{"compound": "B1 zinc(II) oxide (ZnO)", "method": "PET-OMAD-S (machine-learned potential)", "average linear thermal expansion coefficient at 300 K [×10⁻⁶ K⁻¹]": 18.03, "Grüneisen constant γ at 300 K": 2.594, "Cp(300 K) [J/(mol K)]": 45.06, "S at 298.15 K [J/(mol K)]": 48.40, "experiment": "ZnO (Fm-3m): linear thermal expansion coefficient = 15.9 10⁻⁶/K (nanostructure, 298 K, X-ray powder diffraction); ZnO (P63mc): Grüneisen parameter = 0.81, standard entropy = 10.4 cal/(mol K) (298 K, heat capacity integration); ZnO (zincite, P63mc): heat capacity = 40.25 J/(mol K) (298 K)"}
{"compound": "PbF2", "space_group": "Fm-3m", "method": "GGA-PBEsol", "average linear thermal expansion coefficient at 300 K [×10⁻⁶ K⁻¹]": 25.44, "Grüneisen constant γ at 300 K": 2.574, "Cp(300 K) [J/(mol K)]": 75.00, "S at 298.15 K [J/(mol K)]": 110.52, "experiment": "linear thermal expansion coefficient = 29 10⁻⁶/K (cubic, single crystal), Grüneisen parameter = 2.08 (fluorite, thermal expansion data), heat capacity = 74.266 J/(mol K) (β, 298.15 K), standard entropy = 114.4 J/(mol K) (beta, 298.15 K)"}
{"compound": "boron antimonide (BSb)", "space_group": "F-43m", "method": "GGA-PBEsol", "average linear thermal expansion coefficient at 300 K [×10⁻⁶ K⁻¹]": 4.596, "Grüneisen constant γ at 300 K": 0.850, "Cp(300 K) [J/(mol K)]": 37.38, "S at 298.15 K [J/(mol K)]": 41.60}
{"compound": "zinc-blende AlP", "space_group": "F-43m", "method": "GGA-PBEsol", "average linear thermal expansion coefficient at 300 K [×10⁻⁶ K⁻¹]": 2.889, "Grüneisen constant γ at 300 K": 0.451, "Cp(300 K) [J/(mol K)]": 41.32, "S at 298.15 K [J/(mol K)]": 42.46, "experiment": "linear thermal expansion coefficient = 4.5 10⁻⁶/K (300 K), heat capacity = 42.2 J/(mol K) (zincblende), standard entropy = 47.3 J/(mol K) (zincblende, 298.15 K)"}
{"compound": "Na", "space_group": "Im-3m", "method": "GGA-PBEsol", "remark": "doubtful", "average linear thermal expansion coefficient at 300 K [×10⁻⁶ K⁻¹]": 59.01, "Grüneisen constant γ at 300 K": 1.218, "Cp(300 K) [J/(mol K)]": 26.49, "S at 298.15 K [J/(mol K)]": 49.17, "experiment": "linear thermal expansion coefficient = 71 10⁻⁶/K, Grüneisen parameter = 1.25 (293 K, from expansion), heat capacity = 28.3 J/(mol K) (298 K), standard entropy = 51.21 J/(mol K) (298 K)"}
{"compound": "B1 lithium chloride (LiCl)", "method": "GGA-PBEsol", "average linear thermal expansion coefficient at 300 K [×10⁻⁶ K⁻¹]": 41.13, "Grüneisen constant γ at 300 K": 1.863, "Cp(300 K) [J/(mol K)]": 49.00, "S at 298.15 K [J/(mol K)]": 57.28, "experiment": "linear thermal expansion coefficient = 44.7 10⁻⁶/K (NaCl structure, 288 K, X-ray), Grüneisen parameter = 1.639 (rock salt, 300 K, from measured expansion, bulk modulus and Cp, ultrasonic pulse), heat capacity = 47.99 J/(mol K) (298 K), standard entropy = 59.3 J/(mol K) (cubic, 298 K)"}
{"compound": "CsCl-type AuMg", "method": "GGA-PBEsol", "average linear thermal expansion coefficient at 300 K [×10⁻⁶ K⁻¹]": 18.85, "Grüneisen constant γ at 300 K": 2.327, "Cp(300 K) [J/(mol K)]": 49.42, "S at 298.15 K [J/(mol K)]": 81.40, "experiment": "heat capacity = 49.8 J/(mol K) (290 to 373 K, mean over 17-100 C)"}
{"compound": "Ti3Al", "space_group": "P63/mmc", "method": "GGA-PBEsol", "remark": "doubtful: the result may have an error that comes from the set-up or the analysis", "average linear thermal expansion coefficient at 300 K [×10⁻⁶ K⁻¹]": 7.747, "linear thermal expansion coefficient perpendicular to the c axis at 300 K [×10⁻⁶ K⁻¹]": 7.578, "linear thermal expansion coefficient parallel to the c axis at 300 K [×10⁻⁶ K⁻¹]": 8.087, "Grüneisen constant γ at 300 K": 1.225, "Cp(300 K) [J/(mol K)]": 90.48, "S at 298.15 K [J/(mol K)]": 99.44, "experiment": "linear thermal expansion coefficient = 12 10⁻⁶/K (296 to 1273 K), linear thermal expansion coefficient = 12 10⁻⁶/K (D0_19)"}